DFT results

| Compound | Symmetry | Case | Functional | Remark | Result | measured |
|---|---|---|---|---|---|---|
| α-magnesium orthogermanate | - | Sb dopant on a Ge site (Sb_Ge) | r2SCAN with HSE06 band edges | - | zero phonon line (hole capture at charge 0) 3.54 eV; relaxation energy (hole capture at charge 0) 1.42 eV; mean phonon energy (hole capture at charge 0) 64 meV; lower bound on the Huang Rhys factor (hole capture at charge 0) 22.2; classical barrier to nonradiative capture (hole capture at charge 0) 0.80 eV; emission peak if radiative (hole capture at charge 0) 2.13 eV | - |
| EuRhGe3 | I4mm | (101) surface, ending in half a plane of Eu over Ge | DFT (r2SCAN) | - | work function 3.20 eV | - |
| Ba3ZnNb2O9 | P-3m1 | at 300 K | DFT (r2SCAN) | - | lattice thermal conductivity 3.8 W/(m K); isotopically pure lattice thermal conductivity 3.8 W/(m K); lattice thermal conductivity in 100 nm grains 3.1 W/(m K); lattice thermal diffusivity 1.5 mm²/s; isochoric heat capacity 2.48 MJ/(m³ K); heat capacity weighted anharmonic linewidth percent of frequency 2.5 | - |
| Ge(110) contacted by V₄As₃ | - | - | r2SCAN with HSE06 band edges | this method failed its lab check | electron barrier 0.66 eV; hole barrier -0.01 eV | - |
| Pd₃Au₄Zn₂ | C2/m | - | DFT (r2SCAN) | - | calculated band gap with spin-orbit coupling 0.00 eV | - |
| iron(III) niobate(100) slab | C2/m | outermost layer O, subsurface Nb | r2SCAN+U | - | filled surface states above valence top 0.33 eV; tensile surface stress averaged over directions -0.4 N/m | - |
| PuSbTe | P4/nmm | - | r2SCAN+rVV10 | - | calculated band gap 0.00 eV | - |
| SrMnPF | P4/nmm | - | DFT (r2SCAN) | - | formation energy -2.26 eV per atom | - |
| Ra₂PbF₆ | Immm | - | DFT (r2SCAN) | - | field gradient Vzz (Ra) -4.67 ×10²¹ V/m²; field gradient's asymmetry (Ra) 0.03; field gradient Vzz (Pb) -2.68 ×10²¹ V/m²; field gradient's asymmetry (Pb) 0.21 | - |
| Er4Ir7Ga6 | Im-3m | - | DFT (r2SCAN) | - | bulk modulus 165 GPa | - |
| monoclinic SrAl₄O₇(110) covered by tetragonal K₂HgO₂(001) | - | - | r2SCAN+rVV10 | - | work of separation 1.22 J/m²; shortest distance across 1.76 Å; interface dipole -2.57 eV | - |
| zirconium nitride | R3m | - | r2SCAN+SOC | - | volume 12.3 Å³ per atom | ZrN (Fm-3m): volume = 11.99 Å³/atom (diffraction) |